Simulation summary

wurtzite indium nitride; DFT-PBEsol (remark: doubtful); shear modulus (VRH average) 52.79 GPa; polycrystalline Young's modulus (Hill) 140.1 GPa; single-crystal elastic constant C11 212.6 GPa; single-crystal elastic constant C12 108.0 GPa; single-crystal elastic constant C13 88.47 GPa; single-crystal elastic constant C33 221.6 GPa; vs experimental value: C12 = 104 GPa (298 K); InN (P63mc): C11 = 225 GPa (film, grazing-incidence inelastic x-ray scattering), C13 = 108 GPa (film, grazing-incidence inelastic x-ray scattering), C33 = 265 GPa (film, grazing-incidence inelastic x-ray scattering)